Simulation summary

With r²SCAN, we obtain for Y3Mn2Ga9 (space group Immm) a slope of ln(magnetic moment) vs. ln(volume) of 0.78 and a K of 83.6 GPa. With r2SCAN+rVV10, we obtain for BaLaSb$_{2}$Se$_{6}$ (space group No. 14) an average Bader volume of Ba of 27.0 Å^3, an average Bader volume of La of 21.2 Å^3, an average Bader volume of Sb of 24.2 Å^3 and an average Bader volume of Se of 31.2 Å^3. With r²SCAN, we obtain for Al$_{8}$CaFe$_{4}$ (space group No. 139) a bulk modulus of 102 GPa. With r²SCAN, we obtain for O$_{8}$P$_{2}$SiSn (space group No. 12) a conduction-band effective mass along b of 1.3 mₑ, a conduction-band effective mass at 12° from the c axis of 1.3 mₑ and an effective electron mass at 12° to the a* axis of 2.2 mₑ. Calculations on CaCu$_{2}$Mg (space group No. 166) with r²SCAN yield an ε″ (interband, 3 eV) of 3.6 and an ε″ (interband, 5 eV) of 3.7. Calculations on CrIr2Zn (space group P4/mmm) with SOGGA (remark: without LO-TO splitting) yield a highest Γ-point phonon frequency of 303 cm⁻¹. With r²SCAN, we obtain for O$_{12}$Rb$_{2}$Te$_{3}$Zr (space group No. 166) an energy above the convex hull of 0.0 meV atom⁻¹, a crystal binding energy relative to isolated atoms of 4.44 eV/atom, a D$_{calc}$ of 5.07 g/cm^3 and a DFT+SOC formation energy of -1.752 eV/atom. Calculations on IrTe$_{2}$Y$_{3}$ (space group No. 71) with r2SCAN+rVV10 yield a slope of ln(magnetic moment) vs. ln(volume) of 3.32 and a K of 70.2 GPa. Calculations on the rhombohedral Sr$_{2}$NBr (10-14)/cubic GaAs (110) interface with r2SCAN+rVV10 yield a work of separation of 0.743 J m⁻², a minimum interfacial distance of 1.89 Å and an interface dipole potential step ΔV of -1.95 eV. With r2SCAN+U, we obtain for AcNiPuO6 (space group P312) a net magnetic moment μ of 0.00 μ_B/atom. With r²SCAN, we obtain for RhRu$_{5}$ (space group No. 38) an electronic DOS at the Fermi energy of 0.76 per eV per atom. With r²SCAN, we obtain for AgAl2O(BO3)2 (space group C2) a theoretical electronic band gap of 0.61 eV. Calculations on RbFeIrO6 (space group C2) with r2SCAN+U yield a 300 K effective density of valence-band states N$_{V}$ of 1.2e+20 cm^-3, an energy offset ΔE to the next same-spin valence band of 0.44 eV and an energy separation between the spin-up and spin-down valence-band maxima of 0.25 eV. With HSE, we obtain for H$_{2}$SZr (space group No. 160) a theoretical electronic band gap of 0.77 eV. Calculations on Ba$_{2}$S$_{6}$TiZr (space group No. 225) with BLYP yield a lowest optical phonon frequency at Γ (imaginary shown as negative) of -135.7 cm⁻¹. With r²SCAN, we obtain for ordered Sn$_{0.5}$Ge$_{0.25}$Si$_{0.25}$ (space group No. 166) (+2.4% biaxial strain in the (11-20) plane, other dimensions held) (remark: doubtful) an energy relative to the unstrained structure of 12.20 meV atom⁻¹. Calculations on AlCrFe$_{2}$ (space group No. 123) with r²SCAN yield a R(450 nm) of 56 %, a R(550 nm) of 57 %, a R(633 nm) of 55 % and a R(650 nm) of 56 %. With r²SCAN, we obtain for CaNb2O3(PO4)2 (space group C2/c) a Fröhlich coupling constant α for electrons of 5.04, a polaronic binding energy of a conduction electron of 452 meV, a hole Fröhlich coupling constant of 6.03 and an effective longitudinal optical phonon frequency of 83 meV. With GFN1-xTB (tight binding), we obtain for 9R Cu a cell volume per atom of 14.0 Å³/atom. Experiment gives Cu (Fm-3m) a volume of 11.60 Å³/atom (diffraction). With r²SCAN, we obtain for a Co$_{4}$MgSc(110) slab (space group No. 216) (terminated by half a plane of Co over ScMgCo$_{2}$) a WF of 3.97 eV. Calculations on BNNiSr (space group No. 129) with r²SCAN yield a cell volume per atom of 13.2 Å³/atom. Calculations on HfZrPd2Au2In2 (space group P-4m2) with r²SCAN yield a Hf-5d N(E$_{F}$) per eV per Hf atom of 0.72, a Zr-4d N(E$_{F}$) per eV per Zr atom of 0.91, a Pd-4d N(E$_{F}$) per eV per Pd atom of 0.20, an Au-5d N(E$_{F}$) per eV per Au atom of 0.11, an In-5s N(E$_{F}$) per eV per In atom of 0.023 and an In-5p N(E$_{F}$) per eV per In atom of 0.29. With r2SCAN+rVV10, we obtain for Au$_{3}$Ba$_{2}$MnSb$_{4}$ (space group No. 115) an average partial charge on barium by Bader partitioning of 1.33 e, an average partial charge on manganese by Bader partitioning of 0.67 e, an average partial charge on gold by Bader partitioning of -0.78 e and an average partial charge on antimony by Bader partitioning of -0.25 e. Calculations on AgFr$_{5}$O$_{2}$Se (space group No. 123) with r2SCAN+rVV10 yield a formation energy of -1.06 eV/atom. Calculations on C12H16F6N2O4V2 (space group P-1) with r2SCAN+rVV10 yield a C45 of 0.1 GPa, a C46 of -2.4 GPa and a C56 of -2.0 GPa. With r²SCAN, we obtain for Fe$_{2}$MgO$_{6}$S$_{2}$Sr$_{4}$ (space group No. 115) a bulk modulus of 90 GPa. Calculations on NbP3O9 (space group Cc) with HSE yield a theoretical electronic band gap of 2.05 eV. With r²SCAN, we obtain for Al$_{3}$As$_{4}$In$_{4}$P$_{3}$ (space group No. 160) a direction-averaged hole mass m$_{h}$ (harmonic mean) of 0.216 mₑ. With HSE, we obtain for Ge-site Ga in Ge$_{7}$Si$_{25}$ (space group No. 1) (site 1a at 1.0 0.99 0.25) an ε(1-/0) − E$_{v}$ of 0.03 eV and an E$_{c}$ − ε(1-/0) of 1.03 eV. With r²SCAN, we obtain for SiTi$_{5}$ (space group No. 155) (remark: metallic, and in good metals electrons carry most of the heat) a K/G of 2.49, a longitudinal acoustic velocity of 6.57 km/s, a transverse sound velocity of 3.36 km/s, a Debye velocity of 3.77 km/s, a T$_{D}$ of 444 K and a glass limit of κ$_{lat}$ of 1.2 W/(m K). Calculations on MnO$_{6}$TiV$_{2}$ (space group No. 1) with r2SCAN+U yield an electron occupation of the 2p subshell per oxygen atom of 5.0 and an occupied O 2p band centre relative to the VBM of -4.54 eV. With r²SCAN, we obtain for NbNi$_{12}$Sb$_{3}$ (space group No. 123) an electric field gradient V$_{zz}$ at Nb of 2.75 ×10²¹ V/m², an asymmetry parameter η of the Nb EFG tensor of 0.00, an unsigned quadrupole coupling constant (QCC) of Nb of 21.2 MHz and a position of the highest-frequency peak in the niobium NQR spectrum of 3.54 MHz.